r²SCAN+rVV10 run on α-Cu(H2PO2)2 finished: elastic constant (C44) = 25.8 GPa, elastic constant (C55) = 10.9 GPa, elastic constant (C66) = 9.4 GPa, elastic constant (C15) = 1.7 GPa, elastic constant (C25) = 5.7 GPa, elastic constant (C35) = -5.8 GPa
r²SCAN+DMFT at 600 K with a fixed double counting run on YMgFeCoGe2 in P-4m2, double counting: fixed, bands: r2scan, kelvin: 600 finished: magnetic ions' share of the states at the poorer edge of the gap by DMFT, taken as 0 if there is no gap or a wide band sets it = 0.00 %
DFT (r2SCAN) run on Al2O3 in Pm finished: electron mass (along b) = 0.43 m_e, electron mass (at 7° from [10−1]) = 0.45 m_e, electron mass (at 10° from [101]) = 0.48 m_e
hybrid DFT (HSE06) run on Cs3Sr(BO3)2 in P-3m1 finished: theoretical gap of one spin = 5.16 eV
DFT (r2SCAN) run on CaPtBi in Pnma finished: nearest neighbours (Pt–Bi) = 2.76 Å, nearest neighbours (Ca–Pt) = 3.14 Å
r²SCAN+rVV10 run on BC8 Si, +3.6% [001] uniaxial strain finished: volume = 19 Å³ per atom [experiment: unstrained Si (Ia-3): volume 18.26 Å³/atom (diffraction)]
DFT (r2SCAN) run on Mn3Co4Al in I4/mmm finished: shear modulus = 125 GPa, Young's modulus = 311 GPa
MACE-MPA-0 (machine-learned potential) run on Y2ScInN4 in P4/mmm finished: shear modulus (Hill average) = 117.4 GPa, Young's modulus (Hill average) = 282.7 GPa, elastic constant C11 = 309.1 GPa, elastic constant C12 = 81.84 GPa, elastic constant C13 = 83.82 GPa, elastic constant C33 = 313.9 GPa
r²SCAN+rVV10 run on C4H12BKO12Sr in P1 finished: mean electron effective mass = 4.90 electron masses
DFT (r2SCAN) run on SrRh6Sb4 in P-6m2 finished: reflectance (450 nm) = 46 %, reflectance (550 nm) = 54 %, reflectance (633 nm) = 51 %, reflectance (650 nm) = 50 %
DFT (r2SCAN) run on Tl2HfW3O12 in R-3m finished: volume = 16 Å³ per atom
MACE-MPA-0 (machine-learned potential) run on Mn2NiPt9 in P-3m1 finished: volume = 15 Å³ per atom
derived from diffusion Monte Carlo on cohesion (with LDA's fixed nodes) and from the RPA on formation and cohesion (on r²SCAN's orbitals) run on C5HB2N2 in R-3m finished: shortfall of the RPA's cohesive energy = 0.42 eV per atom
DFT (r2SCAN) run on Y3ScSn2C in Immm, Sn-119 Moessbauer spectrometry finished: isomer shift against CaSnO3 or SnO2 (Sn) = 1.75 mm/s, quadrupole splitting (Sn) = -0.43 mm/s, field gradient Vzz (Sn) = 4.93 ×10²¹ V/m², field gradient's asymmetry (Sn) = 0.60
RPBE run on HfCo2Si2(001) slab in I4/mmm finished: adsorption energy of OH by RPBE = -1.45 eV, adsorption energy of Cl by RPBE = -2.00 eV, adsorption energy of Cl less that of OH by RPBE = -0.549 eV
DFT (r2SCAN) run on Mn2Pt9In in P4/mmm finished: field gradient Vzz (Mn) = -0.30 ×10²¹ V/m², field gradient's asymmetry (Mn) = 0.00, quadrupole coupling size (Mn) = 2.41 MHz, highest NQR line (Mn) = 0.722 MHz, field gradient Vzz (In) = 1.43 ×10²¹ V/m², field gradient's asymmetry (In) = 0.00
DFT (r2SCAN) run on BaSbAsO6 in P312 finished: electronic permittivity = 3.29, ionic permittivity = 6.67, refractive index = 1.81, birefringence = 0.126, reflectance below the gap = 0.083, electronic polarisability = 13.7 Å³ per formula unit
DFT (r2SCAN) run on SrAgSn in Imm2 finished: absorption of a small sphere in water (400 to 700 nm) = 14 μm²/μm³, absorption of a small sphere in water (700 to 1350 nm) = 2.8 μm²/μm³
hybrid DFT (HSE06) run on MoCu2Ni in P4/mmm, in the unit cell of MoRu2Ni finished: lowest optical phonon at the zone centre (negative if imaginary) = 145.3 cm⁻¹
r²SCAN shifted to the HSE06 gap run on RbLiHfO3 in Cmcm finished: onset of direct absorption at 1 per μm = 6.06 eV, theoretical onset above band gap = 0.31 eV, onset of direct absorption at 10 per μm = 6.36 eV, direct absorption at 589 nm = 0.00 per μm, efficiency of an ideal solar cell 0.5 μm thick by direct absorption = 0.0 %
r²SCAN+rVV10 run on monoclinic Na3YCl6 in P21/c finished: mean electron effective mass = 8.50 electron masses
hybrid DFT (HSE06) run on Cu2Mn2O7 in Fdd2 finished: theoretical least direct gap = 2.48 eV
DFT (PBEsol) run on Nb3V in Cmcm, -2% [001] uniaxial strain finished: density of states within about 0.2 eV of the Fermi level = 1.489 states/eV per atom, energy relative to the unstrained cell = 4.016 meV/atom, uniaxial stress, positive in tension = -3.436 GPa
r²SCAN+DMFT at 600 K with no U on the anions and a fixed double counting, paramagnetic, from the conductivity under 0.5 eV run on LiFeAs in P4/nmm finished: plasma energy of the conductivity under 0.5 eV by DMFT = 2.51 eV
revPBE0 run on MgO in P3m1 finished: theoretical band gap = 6.0 eV [experiment: MgO (Fm-3m): band gap 7.8 eV]
r²SCAN+rVV10 run on Yb2CdSb2 in Cmc21 finished: band centre from the Fermi level (filled shells, Sb 5s) = -9.97 eV, electrons per atom (filled shells, Sb 5p) = 3.9, band centre from the Fermi level (filled shells, Sb 5p) = -2.97 eV
DFT (r2SCAN) run on Lu3Si5/silicon(110) interface, with Ge segregated at the interface finished: interface energy = 0.72 J/m²
r²SCAN+rVV10 run on silicon zirconium oxynitride glass (Zr/(Si+Zr) = 0.24, N/(N+O) = 0.25) (remark: a learned potential made the glass) finished: mean Born charge (N) = -2.29 e, mean Born charge (O) = -1.94 e, mean Born charge (Si) = 3.33 e, mean Born charge (Zr) = 4.38 e
r²SCAN+SOC run on TaNb2Mo3 in P4/mmm finished: density of states within about 0.4 eV of the Fermi level = 0.717 states/eV per atom
DFT (r2SCAN) run on CaLa2S4 in I-42d finished: rms displacement at 298 K (Ca, c) = 0.138 Å, rms displacement at 298 K (Ca, perpendicular to c) = 0.096 Å, rms displacement at 298 K (La, c) = 0.083 Å, rms displacement at 298 K (La, perpendicular to c) = 0.086 Å, rms displacement at 298 K (S, c) = 0.094 Å, rms displacement at 298 K (S, perpendicular to c) = 0.093 Å
r²SCAN+U run on LaNiO3 in Pnma finished: log moment slope with log volume = 1.39, hydrostatic bulk modulus = 165 GPa [experiment: LaNiO3 (R-3c): bulk modulus 188 GPa (powder, room-temperature measurement)]
DFT (r2SCAN) run on rocksalt NpAs finished: energy above hull = 0.0 meV/atom, cohesive energy = 5.02 eV/atom, density = 9.88 g/cm³, formation energy with spin-orbit coupling = -1.342 eV/atom